[r²SCAN] Zr5GaAl3 in P63/mcm: density = 5.62 g cm⁻³, decomposition energy ΔE_d (compound minus competing phases) = 65 meV/atom, E_coh per atom = 5.17 eV per atom, DOS at the Fermi level = 1.00 per eV per atom
[LDA] chalcopyrite AgAlS2 in I-42d: computed minimum direct band gap = 1.792 eV [lab value: band gap = 3.13 eV (single crystal, room-temperature gap)]
[r²SCAN] TaSiC2 in P3m1, +2% biaxial strain in the (0001) plane: computed band gap = 0.00 eV
[r²SCAN] Mo2CrN3 in P-6m2: density of states N(E) averaged over approximately E_F ± 0.2 eV = 0.646 states/eV per atom